Simulation summary

Ti3Cr3BP2 [P-62m]; r²SCAN; largest atom-resolved magnetic moment: 1.34 μ_B; net magnetization: 0.34 T; abs(P(EF)): 71 %; ferromagnetic stabilization energy relative to the lowest competing magnetic order: 43 meV per magnetic atom
Pt [Fm-3m]; MACE-MPA-0 (machine-learned potential); incompressibility: 250 GPa [experimental value: bulk modulus 279 GPa]
GePtSe [No. 29]; GGA-PBE; E_form: -0.55 eV/atom
CsCl-type CsAu [Pm-3m]; r²SCAN; calculated smallest direct gap: 1.88 eV
BiCdClS2 [No. 62], biaxially strained by -2% in the (100) plane; GGA-PBE; conduction-band effective mass: 0.39 m_0
CoNa2O3 [No. 36]; r²SCAN+U+rVV10; E_form: -1.35 eV/atom
CoPS [No. 29]; G₀W₀@r²SCAN, before the exciton; calculated G₀W₀ quasiparticle gap (excitonic effects neglected): 1.84 eV
Sn2SeS [P21/m]; rev-vdW-DF2; interlayer sliding barrier: 5.09 meV/Å^2; interlayer slip barrier (harder-to-shear interface if there are two): 9.39 meV/Å^2
cubic Rb2Te; r²SCAN+rVV10; atomic volume: 50.7 Å³ per atom
BCaNNi [No. 129]; r²SCAN+rVV10; magnetic moment: 0.00 μ_B/atom
Sb2SeTe2 [No. 160], two-dimensional crystal, 3L; PBEsol+D3(BJ); cleavage energy: 0.83 J/m²
K2Pt [No. 225]; HSE06@PBE; calculated electronic band gap: 2.59 eV
AlCuRu [No. 107]; GGA-PBEsol; Debye temperature from elastic constants: 407.3 K
F6SrTh [No. 84], spin-paired calculation; r²SCAN+rVV10; crystal density: 5.74 g/cm³; cohesive energy Ec: 6.09 eV/atom
AlBN2 [P3m1]; GW (G₀W₀@PBE); calculated smallest direct gap: 6.665 eV
Ga2AlP2As [I-4m2]; GW (G₀W₀@PBEsol); calculated smallest direct gap: 2.168 eV
Mg2Si [Fm-3m], -0.75% biaxial strain in the (001) plane; rSCAN; calculated electronic band gap: 0.38 eV [experimental value: unstrained Mg2Si (antifluorite, Fm-3m): band gap 0.77 eV (0 K)]
I2S2 [No. 5]; HSE; calculated electronic band gap: 2.20 eV
In3P3S4Sn4 [No. 1]; r²SCAN; atomic volume: 25.6 Å³ per atom
rock-salt MgSe; GGA-PBEsol; incompressibility: 65 GPa [experimental value: bulk modulus 62.8 GPa (powder, energy-dispersive X-ray diffraction under pressure)]
TlYSe2 [R3m]; r²SCAN+rVV10; E_form: -1.59 eV/atom
BeCa2P2 [No. 72]; LAK; calculated smallest direct gap: 1.64 eV
cuprite Cu2O, biaxially strained by -1% in the (001) plane; SCAN; atomic volume: 12.7 Å³ per atom [experimental value: unstrained Cu2O (Pn-3m): volume 12.96 Å³/atom (diffraction)]
Ac2O9Zr3 [No. 13]; HSE; calculated smallest direct gap: 5.26 eV; calculated band gap with SOC: 5.16 eV
ClCo2F5 [No. 5]; a study of an altermagnet's splitting in HSE06 (with r²SCAN's k-mesh correction); mean altermagnetic spin-splitting energy calculated with the HSE06 hybrid functional: 0.083 eV
F6K2PdZn [No. 225]; r²SCAN; crystal density: 4.19 g/cm³; energy above the convex hull of competing phases: 17 meV/atom; cohesive energy Ec: 3.72 eV/atom
Ti4N4SO [Cm]; GGA-PBE; static dielectric constant: 13.4
S8SnZr3 [No. 164], two-dimensional crystal, 1 monolayer; PBE+D3(BJ); cleavage energy: 0.38 J/m²
C4NbTa2V [No. 123]; GGA-PBEsol; elastic stiffness c33: 706.6 GPa; elastic stiffness c44: 178.1 GPa; ν (Hill average): 0.231; longitudinal wave speed cL in a polycrystal: 7.519 km/s; polycrystalline shear wave velocity: 4.446 km/s; Debye temperature from elastic constants: 669.2 K
CaCu2Ga [No. 51]; r²SCAN; crystal density: 5.61 g/cm³; energy above the convex hull of competing phases: 21 meV/atom; cohesive energy Ec: 3.46 eV/atom; total density of states (TDOS) at EF: 0.39 per eV per atom
Be2C [Fm-3m], -1.6% biaxial strain in the (001) plane; GGA-PBEsol; crystal density: 2.570 g/cm³; mean nearest-neighbour distance: 1.847 Å; minimum first-shell coordination distance d_min of C: 1.847 Å; maximum first-shell C–neighbour separation r_max: 1.847 Å; perpendicular strain ε⊥ along the (001) normal: 0.119 % [experimental value: unstrained Be2C (Fm-3m): density 2.42 g/cm³]
HNaO2V2 [No. 164]; r²SCAN; magnetic moment: 0.00 μ_B/atom